First-principles data

DFT (PBEsol) run on TaW7 [Im-3m] finished: coefficient of linear expansion at room temperature averaged over the three principal axes = 4.402 ppm/K, mean Gruneisen parameter ⟨γ⟩ (300 K) = 1.656, isobaric heat capacity Cp at room temperature = 192.64 J/(mol K), standard entropy at 298.15 K = 260.16 J/(mol K)
PET-OMAD-S (machine-learned potential) run on AlB2-type YB2 finished: standard entropy at 298.15 K = 45.99 J/(mol K)
PET-OMAD-S (machine-learned potential) run on AuInO2 [P63/mmc] finished: standard entropy at 298.15 K = 107.92 J/(mol K)
PET-OMAD-S (machine-learned potential) run on cesium rubidium palladium carbide (Cs3RbPd2C4) [Cm] finished: coefficient of linear expansion at room temperature averaged over the three principal axes = 18.23 ppm/K, mean Gruneisen parameter ⟨γ⟩ (300 K) = 1.015, isobaric heat capacity Cp at room temperature = 215.9 J/(mol K), standard entropy at 298.15 K = 387.3 J/(mol K)
DFT (PBEsol) run on antifluorite Be2B finished: lowest Γ-point phonon frequency excluding acoustic modes (imaginary reported as negative) = 500.3 cm-1, coefficient of linear expansion at room temperature averaged over the three principal axes = 8.009 ppm/K, mean Gruneisen parameter ⟨γ⟩ (300 K) = 1.103, isobaric heat capacity Cp at room temperature = 46.47 J/(mol K), standard entropy at 298.15 K = 26.475 J/(mol K)
PET-OMAD-S (machine-learned potential) run on strontium nitride (Sr2N) [R-3m] finished: lowest Γ-point phonon frequency excluding acoustic modes (imaginary reported as negative) = 104.8 cm-1, coefficient of linear expansion at room temperature averaged over the three principal axes = 29.86 ppm/K, mean Gruneisen parameter ⟨γ⟩ (300 K) = 0.563, isobaric heat capacity Cp at room temperature = 70.65 J/(mol K), standard entropy at 298.15 K = 102.30 J/(mol K)
PET-OMAD-S (machine-learned potential) run on HfGeO4 [I41/a] finished: lowest Γ-point phonon frequency excluding acoustic modes (imaginary reported as negative) = 138.3 cm-1, coefficient of linear expansion at room temperature averaged over the three principal axes = 4.859 ppm/K, mean Gruneisen parameter ⟨γ⟩ (300 K) = 1.117, isobaric heat capacity Cp at room temperature = 109.62 J/(mol K), standard entropy at 298.15 K = 102.66 J/(mol K)
a learned potential, harmonic, at constant volume, on a structure that the potential relaxed and DFT didn't run on sodium vanadium oxide (Na3VO4) [Pnma] finished: constant-volume heat capacity CV at 298 K (MLIP, harmonic approximation) = 156.8 J/(mol K); vs measured: Na3VO4 (phase not stated): heat capacity = 172.5 J/(mol K) (298 K)
PET-OMAD-S (machine-learned potential) run on B3 BeSe, P = 4 GPa finished: coefficient of linear expansion at room temperature averaged over the three principal axes = 5.651 ppm/K, mean Gruneisen parameter ⟨γ⟩ (300 K) = 0.785, isobaric heat capacity Cp at room temperature = 38.56 J/(mol K), standard entropy at 298.15 K = 42.30 J/(mol K)
r2SCAN, harmonic run on antifluorite Li2Te finished: upper bound over lower bound of the lowest forbidden phonon frequency range (DFT-r2SCAN, 1 if there is none) = 2.08, vibrational zero-point energy at the r²SCAN level = 39.8 meV/atom, DFT (r2SCAN) vibrational entropy at T = 298 K = 89.4 J/(mol K), harmonic vibrational heat capacity at 298 K calculated with r2SCAN = 67.5 J/(mol K)
DFT (PBEsol) run on fcc Li finished: coefficient of linear expansion at room temperature averaged over the three principal axes = 35.82 ppm/K, mean Gruneisen parameter ⟨γ⟩ (300 K) = 0.785, isobaric heat capacity Cp at room temperature = 23.46 J/(mol K), standard entropy at 298.15 K = 26.55 J/(mol K); vs measured: Li (Im-3m): linear thermal expansion coefficient = 45 10⁻⁶/K (298 K), Grüneisen parameter = 0.878 (295 K, measured P-V-T equation of state), standard entropy = 29.12 J/(mol K) (298.15 K); Li (phase not stated): heat capacity = 24.8 J/(mol K) (298.15 K, 99.95% Li, previously cooled to 85 K, repeat run)
PBEsol, harmonic run on lithium lutetium oxide (LiLuO2) [I41/amd] finished: upper bound over lower bound of the lowest phononic bandgap from DFT-PBEsol (taken as 1 without a gap) = 1, zero-point vibrational energy calculated with PBEsol = 54.8 meV/atom, phonon entropy at 298 K calculated with the PBEsol functional = 92.4 J/(mol K)